Calculated properties

HSE06 predicts that TiLaRbSe4 [P2_1/m, no. 11] has a calculated minimum direct band gap of 2.60 eV and a calculated band gap with SOC of 2.52 eV. Experimentally, KZn2BO3Br2 (R32) has an optical gap of 5.93 eV (UV absorption). HSE06 predicts that KZn2BO3Br2 [R32, no. 155] has a calculated minimum direct band gap of 5.41 eV and a calculated band gap with SOC of 5.41 eV. HSE06 predicts that MgTiO2 [P63/mmc] has a calculated minimum direct band gap of 2.24 eV. HSE06 gives Cu2BiLaO2Te2 [P4mm, no. 99] a calculated minimum direct band gap of 0.72 eV, a calculated band gap with SOC of 0.20 eV and a calculated SOC-corrected minimum direct gap of 0.28 eV. When Sr2GaSbO6 (B-site ordered tetragonal double perovskite, I4/m) is measured, the band gap is 3.83 eV (powder, 300 K, diffuse reflectance). r2SCAN predicts that Sr2GaSbO6 [P21/c] has a calculated minimum direct band gap of 2.27 eV and a calculated band gap with SOC of 2.27 eV. HSE06 gives C4H4O5N [P-1, no. 2] a calculated minimum direct band gap of 4.10 eV and a calculated band gap with SOC of 4.08 eV. HSE06 gives GaCuGeTe4 [I-4, no. 82] a calculated minimum direct band gap of 1.24 eV and a calculated band gap with SOC of 0.53 eV. HSE06 gives Sb16S3F42 [P1, no. 1] a calculated minimum direct band gap of 4.06 eV and a calculated band gap with SOC of 3.94 eV. HSE06 gives Ru2ZnO6 [P4_2/mnm, no. 136] a calculated minimum direct band gap of 1.42 eV. HSE06 predicts that In3O3N [R-3m, no. 166] has a calculated minimum direct band gap of 1.34 eV and a calculated band gap with SOC of 1.34 eV. r2SCAN+U+rVV10 gives FePdBr5 [C2/c] a calculated minimum direct band gap of 0.72 eV. HSE06 predicts that V2CuBaNa2O8 [C2/c, no. 15] has a calculated minimum direct band gap of 3.92 eV. HSE06 predicts that PbBa3Br4F4 [P4mm, no. 99] has a calculated minimum direct band gap of 4.96 eV, a calculated band gap with SOC of 4.23 eV and a calculated SOC-corrected minimum direct gap of 4.38 eV. r2SCAN predicts that V4NbTa3O20 [Pm, no. 6] has a calculated minimum direct band gap of 2.52 eV and a calculated band gap with SOC of 2.48 eV. HSE06 gives RbAgZrTe3 [P21/m] a calculated minimum direct band gap of 0.72 eV, a calculated band gap with SOC of 0.48 eV and a calculated SOC-corrected minimum direct gap of 0.57 eV. Experimentally, MoO3 (orthorhombic alpha-MoO3, Pnma) has a smallest direct gap of 3.2 eV (nanostructure, diffuse reflectance spectroscopy). HSE06 predicts that MoO3 [P2_12_12, no. 18] has a calculated minimum direct band gap of 2.97 eV.